## SnHfS₄ (I-4)
PET-OMAD-S (machine-learned potential) results
cell volume per atom: 28.0 Å^3/atom

## Li2GeO3 (Cmc21)
r²SCAN results
electronic dielectric constant: 2.87
min. optical phonon freq. (Γ point): 156 cm⁻¹
highest Γ-point phonon frequency including LO–TO splitting: 890 cm⁻¹
lowest polar transverse optical phonon frequency ω_TO: 346 cm⁻¹
static birefringence Δn(0): 0.35

## Re2NiOs (Cmcm)
r²SCAN results
density: 19.24 g cm⁻³
energy above the lowest-energy combination of other phases: 16 meV atom⁻¹
cohesive energy E_c: 7.05 eV per atom
D(E_F): 0.54 per eV per atom

## P-AuBr
r2SCAN+rVV10 results
E_f: -0.11 eV per atom
measured: formation enthalpy = -14 kJ/mol (powder, 298.15 K, evaluated thermochemical table)